Calculated properties

NaYSe2 (R-3m)
functional: r2SCAN+rVV10 with independent particles and HSE06's gap, where absorption reaches 1 per μm
remark: by direct transitions alone, 1.05 eV above the indirect gap
photon energy at which absorption reaches 1 per μm: 3.74 eV

NaSbSeTe (Pmn21), sheet, 2 layers
functional: DFT-LDA
remark: doubtful
cleavage energy: 0.46 J/m²

marshite (CuI)
functional: r2SCAN+D4
volume: 26.9 Å³ per atom
measured: volume = 29.08 Å³/atom (diffraction)

CuAu-ordered Ga₀.₅Al₀.₅As, -2% biaxial strain in the (001) plane
functional: GGA-PBEsol
lowest optical phonon at the zone centre (negative if imaginary): 77.90 cm⁻¹

TiH₂ (I4/mmm), on the lattice of HfH2
functional: WC
density of states within about 0.2 eV of the Fermi level: 0.336 states/eV per atom
mean Fermi velocity: 2.688 10⁵ m/s

AlB2-type TiB2 (P6/mmm), at 3 GPa
functional: GGA-PBE
resistivity times mean free path, ρλ (along c): 28.60 10⁻¹⁶ Ω m²

MoNCl3 (P42nm)
functional: HSE
calculated band gap: 2.89 eV

SnYb₂S₄ (Cmmm)
functional: r²SCAN
remark: the magnetic order is undecided
largest atomic moment: 0.32 μB
magnetisation: 0.04 T
size of the spin polarisation at Fermi level: 83 %
lead of parallel spins over the best other order: -1 meV per magnetic atom

HgPbCs₂F₆ (R3̄)
functional: an optimally tuned hybrid (PBE-based, with a spin-orbit correction)
calculated excess of the least direct gap over the band gap, by the optimally tuned hybrid: 0.86 eV

FeAgTl₂F₆ (P4/m)
functional: r2SCAN+U
magnetic moment: 0.00 μB per atom

Al₃ZnTh₂ (P6/mmm)
functional: r²SCAN
shear modulus: 61 GPa
Young's modulus: 148 GPa

Be₂MgH₆ (C222)
functional: HSE
calculated band gap: 4.72 eV